First-principles data

L12 Pt3Fe [Pm-3m, No. 221], (001)-plane biaxial strain: +1.6%, cell clamped out of plane; r2SCAN (remark: not the ground state); magnetic moment 1.20 μB/atom; vs expt.: unstrained Fe0.25Pt0.75 (alloy, Fm-3m): saturation moment per atom = 0.94 μB (4.2 K, magnetization)
Cs6Te2S [P-31m, No. 162]; r2SCAN+rVV10; magnetic moment 0.00 μB/atom
Fe2CoAl [P4/nmm]; r2SCAN; magnetic moment 1.56 μB/atom
GaMnYO5 [Pbam, No. 55]; r2SCAN+U; magnetic moment 0.38 μB/atom
VRh2Ge [Cmcm, No. 63]; r2SCAN; magnetic moment 0.00 μB/atom
Co2NiCu [P3m1], (11-20) surface, 4.9 Å film; r2SCAN; magnetic moment 1.12 μB/atom
Pu2SrK3O9 [Cm, No. 8]; r2SCAN; magnetic moment 0.07 μB/atom
Mn2Li2N3 [C2/m, No. 12]; r2SCAN; magnetic moment 0.00 μB/atom
V2In2O7 [C2/m, No. 12], (110) slab, 10.3-Å-thick slab; r2SCAN; magnetic moment 0.00 μB/atom
Y2SbSe [Pmmn, No. 59]; r2SCAN; magnetic moment 0.00 μB/atom
GaAgMn [P63/mmc, No. 194], lattice fixed to that of MnCuGa; PBEsol; magnetic moment 0.90 μB/atom
Ga2Pt3Mn [C2/m, No. 12]; r2SCAN; magnetic moment 0.00 μB/atom
CoZrGe [P4/nmm, No. 129]; r2SCAN; magnetic moment 0.29 μB/atom
BaVS3 (barium vanadium sulfide) [Pm-3m, No. 221]; r2SCAN (remark: doubtful); magnetic moment 0.20 μB/atom
CoV [Pm-3m]; HSEsol; magnetic moment 1.01 μB/atom
AmSF [P4/nmm, No. 129]; r2SCAN; magnetic moment 2.00 μB/atom
Be3(PO4)2 (beryllium phosphate) [Fdd2, No. 43]; HSE06; magnetic moment 0.00 μB/atom
Co3Zr3Ge2As [P-62m, No. 189]; r2SCAN; magnetic moment 0.00 μB/atom
Fe2SrS4 [I4/m, No. 87]; HSE06; magnetic moment 0.00 μB/atom
VBaSi2O7 [I4/m, No. 87]; r2SCAN+U; magnetic moment 0.00 μB/atom
Be9Ta2Ti [R-3m, No. 166]; r2SCAN; magnetic moment 0.00 μB/atom
Co2Pd2Ni5 [C2/m], (100) surface, 15.4 Å film; PBEsol; magnetic moment 0.88 μB/atom
Cu2Pd5V [Pbam, No. 55]; r2SCAN; magnetic moment 0.00 μB/atom
K4UO10P2 [P42/nmc, No. 137]; r2SCAN; magnetic moment 0.00 μB/atom
PtMn [P4/mmm], +1% biaxial strain in the (100) plane; HSE06; magnetic moment 0.00 μB/atom
Ni6AgS8 [R-3, No. 148]; r2SCAN; magnetic moment 0.16 μB/atom
KBr2Cl4 [I-42d, No. 122]; r2SCAN+rVV10; magnetic moment 0.13 μB/atom
Zr5Mn [Cmmm]; r2SCAN; magnetic moment 0.00 μB/atom
LiVO2 [C2/m]; r2SCAN+U; magnetic moment 0.00 μB/atom
BiNi4Sb3 [P-6m2, No. 187]; r2SCAN; magnetic moment 0.00 μB/atom
Fe2NbHf [P4/mmm, No. 123]; r2SCAN; magnetic moment 0.00 μB/atom
BiCo2Sc8 [C2/m, No. 12]; r2SCAN; magnetic moment 0.00 μB/atom